Calculated properties

Task: estimate the r²SCAN with HSE06 band edges result for an O monovacancy in calcium dioxide (CaO$_{2}$) (C2/c) (in equilibrium with the phases into which the crystal would decompose).
Answer: formation energy in the 0 charge state with the Fermi level at the valence band maximum 0.76 eV, formation energy in the -1 charge state with the Fermi level at the valence band maximum 3.01 eV and formation energy in the -2 charge state with the Fermi level at the valence band maximum 5.51 eV

Q: What does r²SCAN give for amorphous W$_{0.73}$Ni$_{0.27}$ (remark: a learned potential made the glass)?
A: The mass density (ρ) is 16.897 g/cm3, the mean number of nearest neighbours is 12.604, the average bond length is 2.772 Å and the formation energy is 0.295 eV per atom.

Q: What does r²SCAN+rVV10 give for rhombohedral GeSb$_{2}$Te$_{4}$(0001)/cubic InAs(111)A?
A: The work of separation W$_{sep}$ is 0.40 J/m2 and the minimum interfacial distance is 3.14 Å.

Q: What does r²SCAN give for lanthanum oxide bromide (LaOBr) (P4/nmm)?
A: The r2SCAN high-frequency relative permittivity is 4.30.

Task: estimate the r²SCAN result for Re$_{2}$Co$_{21}$B$_{6}$ (Fm$\bar{3}$m).
Answer: bare Drude plasma energy 2.04 eV, first (lowest) plasmon energy 22.93 eV, Q$_{LSP}$ (−ε′/ε″) at 633 nm 0.05, solar energy absorption of an opaque layer 38 %, light transmittance τ$_{v}$ of a 10 nm layer 16 % and average imaginary part of the interband relative permittivity (800–2500 nm) 58

Task: estimate the r²SCAN0 result for Zn$_{3}$MoN$_{4}$ (Pmn2$_{1}$) (-3% biaxial strain in the (001) plane, other dimensions held).
Answer: calculated lowest direct bandgap 4.564 eV

Task: estimate the r²SCAN result for Ba$_{2}$Ag$_{2}$Zn (C2/m).
Answer: Im ε$_{inter}$ at ħω = 0.5 eV 74, Im ε$_{inter}$ at ħω = 0.75 eV 51, Im ε$_{inter}$ at ħω = 1 eV 35, Im ε$_{inter}$ at ħω = 1.25 eV 22, Im ε$_{inter}$ at ħω = 1.5 eV 19 and Im ε$_{inter}$ at ħω = 2 eV 10

Q: What does r²SCAN+DMFT at 600 K with a fixed double counting give for YCo$_{4}$Cu (P$\bar{6}$m2) (double counting: fixed, bands: r2scan, kelvin: 600)?
A: The spectral weight on magnetic ions normalised to the total at the poorer edge of the DMFT energy gap, assigned 0 if there is no gap or a broad band sets it is 0.00 %.

Task: estimate the HSE result for p-type conduction in fergusonite neodymium orthoniobate.
Answer: highest power factor normalised by the relaxation time at 300 K 13 ×10¹⁰ W/(m K² s), highest power factor normalised by the relaxation time at 600 K 27 ×10¹⁰ W/(m K² s) and highest power factor normalised by the relaxation time at 900 K 33 ×10¹⁰ W/(m K² s)

Task: estimate the r²SCAN result for Hf$_{5}$C$_{4}$O (C2/m).
Answer: formation energy from the elements -1.47 eV per atom

Task: estimate the HSE06 + spin-orbit coupling result for the InGaAs (In fraction 0.875)–InP heterointerface on InP(001).
Answer: conduction band offset of InP with respect to In$_{0.875}$Ga$_{0.125}$As 0.460 eV, valence band offset of In$_{0.875}$Ga$_{0.125}$As with respect to InP 0.555 eV, calculated band gap E$_{g}$ of In$_{0.875}$Ga$_{0.125}$As 0.369 eV and calculated band gap E$_{g}$ of InP 1.384 eV

Task: estimate the GGA-PBEsol result for Sr$_{2}$ErPt$_{4}$Si$_{3}$ (P$\bar{4}$m2) (-2% biaxial strain in the (001) plane).
Answer: mean atomic volume 19.2 Å^3/atom

Q: What does HSE06 + spin-orbit coupling give for Cu$_{4}$TiTe$_{4}$ (I$\bar{4}$2m)?
A: The intrinsic electron or hole concentration at 900 K is 2.9e+16 cm^-3.

Task: estimate the r²SCAN result for PtCu$_{4}$Zn$_{5}$ (P4/mmm).
Answer: unscreened plasma frequency 7.68 eV, Fermi velocity v$_{F}$ (rms) 11.2 ×10⁵ m/s, ρ$_{0}$ × λ 9.81 ×10⁻¹⁶ Ω m², minimum unscreened plasma frequency 7.33 eV, highest plasma frequency ω$_{p}$ in any direction 7.85 eV and ρλ product along the best axis 9.14 ×10⁻¹⁶ Ω m²

Q: What does HSE give for Ni2In-type Mg2Sn (P63/mmc)?
A: The calculated band gap is 0.00 eV.
Measurements on Mg2Sn (Fm-3m) find a band gap of 0.33 eV (0 K, indirect).

Q: What does r²SCAN give for Cs$_{2}$CuPdCl$_{5}$ (P4/mmm)?
A: The bulk modulus is 24 GPa.

Q: What does r²SCAN+rVV10 give for SrCa2ZnN (P4/mmm)?
A: The DOS at E$_{F}$ is 0.071 per eV per atom.

Task: estimate the an estimate of Ce³⁺'s light (r²SCAN+U ΔSCF and a learned potential's force constants, scaled to measurement) result for N-melilite (Y$_{2}$Si$_{3}$O$_{3}$N$_{4}$).
Answer: estimated Ce³⁺ 5d→4f emission energy 2.63 eV

Q: What does r²SCAN give for neutral Au on the Zn site in Y$_{4}$Au$_{3}$Zn (P4/mmm) (32-atom cell, from the pure elements)?
A: The E$_{f}$ is -0.94 eV.

Q: What does r²SCAN+rVV10 give for Cs$_{2}$B$_{12}$Br$_{12}$ (R$\bar{3}$)?
A: The electron mass m* in the basal (ab) plane is 0.74 mₑ and the electron effective mass along c is 1.2 mₑ.

Q: What does r²SCAN give for Eu2VSbO7 (Ima2)?
A: The saturation magnetic polarisation J$_{s}$ is 1.17 T and the Fermi-level spin polarization is 100 %.

Task: estimate the r²SCAN+rVV10 result for SrBi$_{2}$S$_{4}$ (Cmcm).
Answer: E$_{hull}$ 21 meV/atom, energy of cohesion 3.79 eV per atom, calculated density 5.78 g/cm3 and energy of formation including the spin-orbit interaction -0.929 eV per atom

Task: estimate the r²SCAN result for Ti3Au2Al4 (I4/mmm).
Answer: magnetic moment per atom 0.00 Bohr magnetons per atom

Task: estimate the r²SCAN result for Hf$_{2}$TiAs$_{3}$ (P$\bar{3}$m1).
Answer: bulk modulus 116 GPa